ordered SnS0.5Se0.5 [R-3m, rhombohedral] (at the lattice parameters of Pb2SSe) was studied in LDA, where its bulk modulus B equals 49 GPa.
LaCo2B2 [I4/mmm, tetragonal] was studied in PBE, where its bulk modulus B equals 136 GPa.
In2AlAs3 [Imm2, orthorhombic] was studied in PET-OMAD-S (machine-learned potential), where its bulk modulus B equals 57 GPa.
Within r2SCAN, LiCaAlF6 [P-31c, trigonal] is found to have a bulk modulus B of 75 GPa.
Within r2SCAN, PaON [F-43m, cubic] is found to have a bulk modulus B of 250 GPa.
Within PBEsol, cubic Li3Sb (under uniaxial strain of -1.6% in the [110] direction) is found to have a bulk modulus B of 35 GPa.
Within PBEsol, rock-salt ScSe is found to have a bulk modulus B of 92 GPa.
RhRu3 [P-6m2, hexagonal] was studied in MACE-MPA-0 (machine-learned potential), where its bulk modulus B equals 337 GPa.
ordered Cs0.75Rb0.25F [Pm-3m, cubic] was studied in PET-OMAD-S (machine-learned potential), where its bulk modulus B equals 24 GPa.
Within PBEsol, CsCl-type CsBr [Pm-3m] is found to have a bulk modulus B of 16 GPa. In experiments on CsBr (Pm-3m), the bulk modulus is 15.93 GPa (cesium chloride, single crystal, from stiffness constants).
YPtP [P-6m2] was studied in r2SCAN, where its bulk modulus B equals 137 GPa.
Within PBE, Rb4Br3F [Pm-3m, cubic] is found to have a bulk modulus B of 13 GPa.
Within vdW-DF, Au3Pb [Pm-3m, cubic] is found to have a bulk modulus B of 76 GPa.
Within PET-OMAD-S (machine-learned potential), Cr3Si-type V3Au is found to have a bulk modulus B of 195 GPa.
hexagonal La2O2S was studied in PBEsol, where its bulk modulus B equals 108 GPa.
TaAl2B6 [R-3m, rhombohedral] was studied in PET-OMAD-S (machine-learned potential), where its bulk modulus B equals 215 GPa.
Within PET-OMAD-S (machine-learned potential), In3BN4 [P-43m, cubic] is found to have a bulk modulus B of 170 GPa.
Hf3Co7B2 [R-3m, rhombohedral] was studied in PBE, where its bulk modulus B equals 217 GPa.
Within PBEsol, Li2ZrN2 [P-3m1, trigonal] (ε_biax = +1.6% in the (0001) plane) is found to have a bulk modulus B of 130 GPa.
Within r2SCAN, LaPdAs [P6_3/mmc, hexagonal] is found to have a bulk modulus B of 99 GPa.
Within PBEsol, RbAgBr2 [P4/mmm] is found to have a bulk modulus B of 25 GPa.
Within PBEsol, B2 AlNi [Pm-3m, cubic] is found to have a bulk modulus B of 174 GPa. As measured, AlNi (Pm-3m) has a bulk modulus of 166 GPa.
Within PBE, Ti3Sb [I4/mcm, tetragonal] is found to have a bulk modulus B of 109 GPa.
Within r2SCAN+rVV10, glaserite-type K3LuV2O8 is found to have a bulk modulus B of 55 GPa.
BaIr4B4 [P4_2/n, tetragonal] was studied in PBE, where its bulk modulus B equals 207 GPa.
spinel CdCr2Se4 was studied in MACE-MPA-0 (machine-learned potential), where its bulk modulus B equals 65 GPa. When it is measured, the bulk modulus is 81 GPa (powder, 300 K, synchrotron XRD in helium).
Within PBEsol, ordered Al0.75Ga0.25Sb [P-43m, cubic] is found to have a bulk modulus B of 53 GPa.
Within r2SCAN+rVV10, BaSiF6 [R-3, rhombohedral] is found to have a bulk modulus B of 54 GPa.
ordered Sc0.5In0.5N [R-3m, rhombohedral] (ε_biax = +1.2% in the (10-10) plane) was studied in PBEsol, where its bulk modulus B equals 181 GPa.
NiBe4Al [F-43m, cubic] was studied in r2SCAN, where its bulk modulus B equals 149 GPa.
TiNiSi [F-43m] was studied in LDA, where its bulk modulus B equals 182 GPa.
molybdomenite (PbSeO3) was studied in r2SCAN+rVV10, where its bulk modulus B equals 56 GPa.